Calculated properties

r²SCAN run on Ir2Si3Te3 (R-3) finished: ΔH_f = -0.44 eV atom⁻¹
r²SCAN run on Mn2Ge (Pnma) finished: largest atomic magnetic moment = 3.79 Bohr magnetons, volume magnetization μ_0M = 0.00 T, magnitude of the spin polarization at the Fermi level = 0.00 %, lowest energy among non-FM spin configurations, referenced to FM = -43 meV per magnetic atom
r²SCAN+rVV10 run on La6As3TeSe2 (C2/m) finished: real part of the relative permittivity at 633 nm = 6.0, imaginary relative permittivity (2nk) at 633 nm = 1.3
r²SCAN run on Cd4OF6 (P42/nmc) finished: mean atomic volume = 13.9 A^3/atom [measured: volume 13.82 Å³/atom (293 K, diffraction)]
r²SCAN+rVV10 run on amorphous Zr45La23Ta18Hf14 oxide (remark: a learned potential made the glass) finished: mass per unit volume = 6.717 g/cm³, Young's modulus E = 105.021 GPa, avg. CN of cations = 6.541, average bond length = 2.203 Å, formation energy E_f = -3.592 eV atom⁻¹
r²SCAN with spin–orbit coupling run on AgAsSe2 (R-3m), free carriers (electrons) (remark: The undoped crystal's own electrons and holes change the coefficient by 10 μV/K or more up to 10¹⁹ per cm³ at 300 K, up to 10²⁰ at 600 K and up to 10²⁰ at 900 K, and the second set's often at heavier doping and lower temperature too. Those values hang on the gap, and on giving electrons and holes the same relaxation time. r2SCAN usually makes a gap too narrow. HSE06 gives these bands a gap of 0.36 eV) finished: (S²σ/τ)_max at T = 300 K = 28 ×10¹⁰ W/(m K² s), (S²σ/τ)_max at T = 600 K = 83 ×10¹⁰ W/(m K² s), (S²σ/τ)_max at T = 900 K = 150 ×10¹⁰ W/(m K² s)
HSE06 run on ordered CdSe0.25S0.75 (R3m), nitrogen substituting for selenium (NSe) (remark: further charges may be stable) finished: transition level ε(0/1−) measured from the VBM = 0.42 eV, transition level ε(0/1−) measured down from the CBM = 1.29 eV
PET-OMAD-S (machine-learned potential) run on Pd3Sb2Sn3 (R-3m) finished: modulus of rigidity (Hill average) = 14.83 GPa, Hill-averaged Young's modulus = 41.97 GPa, elastic constant C11 = 88.30 GPa, elastic constant C12 = 69.45 GPa, elastic constant C13 = 92.44 GPa, elastic constant C33 = 140.6 GPa
r²SCAN+rVV10 run on α-V2O5 finished: G = 39.7 GPa, elastic modulus = 102 GPa, ν = 0.28, crystal density = 3.50 g/cm³, bulk modulus = 47.4 GPa, universal anisotropy factor A_U = 3.0 [measured: density 3.35 g/cm³ (298 K), bulk modulus 50 GPa]
r²SCAN+rVV10 with HSE06 band edges run on C2/c Y2MoO6(100) on I41/a SrMoO4(001) finished: valence band offset (Y2MoO6 relative to SrMoO4) = 1.27 eV, conduction band offset (Y2MoO6 relative to SrMoO4) = -0.58 eV
r²SCAN run on Ti4Fe3Rh (P4/mmm) finished: crystal density = 7.07 g/cm³
r²SCAN+rVV10 run on CdAlBiTe (R3m) finished: electric field gradient V_zz at Cd = -5.00 ×10²¹ V/m², Cd quadrupolar asymmetry parameter η_Q = 0.00, electric field gradient V_zz at Al = 0.88 ×10²¹ V/m², Al quadrupolar asymmetry parameter η_Q = 0.00, magnitude of C_Q(Al) = 3.12 MHz, highest pure quadrupole resonance frequency of aluminum = 0.937 MHz
r²SCAN+D3(BJ) run on RuNO2F6 (Cmmm), at 4.5 GPa finished: frequency of the lowest Γ-point optical mode (negative values denote imaginary frequencies) = -44.63 cm-1
r²SCAN run on Zn2GaSn (I-42d) finished: magnitude of C_Q(Ga) = 48.3 MHz, highest pure quadrupole resonance frequency of gallium = 24.1 MHz, electric field gradient V_zz at Sn = -18.9 ×10²¹ V/m², Sn quadrupolar asymmetry parameter η_Q = 0.00
HSE06 run on schneiderhöhnite (Fe4As5O13) finished: calculated bandgap = 1.61 eV
HSE06 with spin–orbit coupling run on MgIn2Te2Se2 (C2) finished: intrinsic Seebeck coefficient at 900 K with DOS scattering = -950 μV/K
r²SCAN run on BaCa5Mg6 (Cmmm) finished: ΔH_f = -0.06 eV atom⁻¹
r²SCAN run on Y2RuSn (P4/mmm) finished: electric field gradient V_zz at Sn = -16.5 ×10²¹ V/m², Sn quadrupolar asymmetry parameter η_Q = 0.00
r²SCAN run on Sc2CrTeO8 (Cmmm) finished: F_vib including zero-point energy at 50 K = 73 meV per atom, F_vib including zero-point energy at 100 K = 72 meV per atom, F_vib including zero-point energy at 200 K = 66 meV per atom, F_vib including zero-point energy at 298 K = 53 meV per atom, F_vib including zero-point energy at 600 K = -22 meV per atom, F_vib including zero-point energy at 1000 K = -176 meV per atom
r²SCAN run on NaTl-type LiAl finished: lowest principal value of ρ_e-ph at 300 K from r2SCAN with any correction for spin-orbit interaction = 39.18 micro-ohm cm
BEEF-vdW run on TiAl5(100) surface (Cmmm), 7.9 Å film finished: electronic DOS in a window of about ±0.2 eV centered on the Fermi energy = 0.673 states/eV per atom
r²SCAN with spin–orbit coupling run on NiAuS2 (R-3m) finished: Ni orbital magnetic moment (spin quantization axis along c) = 0.041 Bohr magnetons, S orbital magnetic moment (spin quantization axis along c) = -0.005 Bohr magnetons, m_L(Ni) with spins along the a direction = 0.039 Bohr magnetons, m_L(S) with spins along the a direction = 0.001 Bohr magnetons
HSE06 run on Fe3Co4Pt (I4/mmm), neutral Fe-on-Pt antisite, 32-atom cell, from the pure elements (remark: doubtful: it includes the strain energy of another functional's geometry) finished: energy of formation = -0.64 eV
PBEsol run on Cd6Te5Se (Cm) finished: frequency of the lowest Γ-point optical mode (negative values denote imaginary frequencies) = 25.61 cm-1